The ionization energy is 4.07 eV for francium (Fr), 9.01 eV for tellurium (Te), 6.22 eV for yttrium (Y), 5.67 eV for europium (Eu), 7.43 eV for manganese (Mn), 5.43 eV for lutetium (Lu), 5.58 eV for promethium (Pm), 8.15 eV for silicon (Si), 8.97 eV for iridium (Ir) and 6.19 eV for uranium (U).